Calculations on ordered InAs0.4P0.4Sb0.2 (P1) (P1 chemical order, 44% hetero-pairs) with DFT-r2SCAN yield a formation energy of -0.33 eV/atom. Calculations on Ca3Si2O7 (P21/c) with DFT-r2SCAN yield a formation energy of -3.30 eV/atom. In experiments on it, the formation enthalpy is -3950 kJ/mol (298 K, thermochemical tables). Calculations on LiInAs2O7 (C2) with DFT-r2SCAN yield a formation energy of -1.65 eV/atom. Calculations on the Ra-Pb compound RaPb (Cmcm) with DFT-r2SCAN yield a formation energy of -0.67 eV/atom. Calculations on calcium tin antimonide (CaSnSb) (P4/nmm) with r2SCAN+rVV10 yield a formation energy of -0.68 eV/atom. With r2SCAN+rVV10, we obtain for potassium indium tin bromide (KIn2Sn2Br7) (Imm2) a formation energy of -0.93 eV/atom. Calculations on vanadium manganese aluminum carbide (V4Mn2Al3C3) (C2/c) with DFT-r2SCAN yield a formation energy of -0.45 eV/atom. With r2SCAN+SOC, we obtain for Ti3MoIr2 (Cmmm) a formation energy of -0.81 eV/atom. Calculations on Y4SiSeS2 (P2/m) with PET-OMat-S (machine-learned potential) yield a formation energy of -1.71 eV/atom. Calculations on B4C (Cm) with SCAN yield a formation energy of -0.13 eV/atom. Experimentally, B4C (R-3m) has a formation enthalpy of -17.1 kcal/mol, or -0.148 eV/atom (298 K). Calculations on ordered Hf1.5Zr0.5Sn (P-4m2) with vdW-DF3-opt1 (remark: doubtful: it includes the strain energy of another functional's geometry) yield a formation energy of -0.37 eV/atom. Calculations on the Pr-Mg-Sn compound Pr2MgSn4 (Pnma) with DFT-PBEsol yield a formation energy of -0.58 eV/atom. With SevenNet-l3i5 (machine-learned potential), we obtain for the Ta-Ni compound TaNi7 (P-6m2) a formation energy of -0.20 eV/atom. With DFT-r2SCAN, we obtain for zinc tantalum nitride (Zn3Ta6N4) (R-3m) a formation energy of -0.73 eV/atom. Calculations on GaSiO2N (C2/m) with DFT-r2SCAN yield a formation energy of -1.85 eV/atom. Calculations on the Ag-Zn-Ga compound Ag9ZnGa2 (P4/mmm) with DFT-r2SCAN yield a formation energy of 0.01 eV/atom. With DFT-r2SCAN, we obtain for gallium carbide (Ga2C) (R-3m) a formation energy of 0.47 eV/atom. With DFT-r2SCAN, we obtain for the Mo-Ni-Cu compound MoNiCu (P-6m2) a formation energy of 0.06 eV/atom. Calculations on scandium zinc antimonide (ScZnSb2) (Cm) with DFT-r2SCAN yield a formation energy of -0.44 eV/atom. With DFT-PBEsol, we obtain for Rb2NaAgTiTe4 (C222) a formation energy of -0.78 eV/atom. With MACE-MPA-0 (machine-learned potential), we obtain for chromium silicide (CrSi) (P213) a formation energy of -0.31 eV/atom. Measurements on it find a formation enthalpy of -15 kcal/mol (298 K). With DFT-r2SCAN, we obtain for the La-Ru-Ga compound LaRuGa4 (Pmma) a formation energy of -0.58 eV/atom. With DFT-r2SCAN, we obtain for the Mg-Ir-Ga compound MgIr2Ga (P4/mmm) a formation energy of -0.51 eV/atom. Calculations on CsGaSbH (P3m1) with r2SCAN+D4 yield a formation energy of -0.41 eV/atom.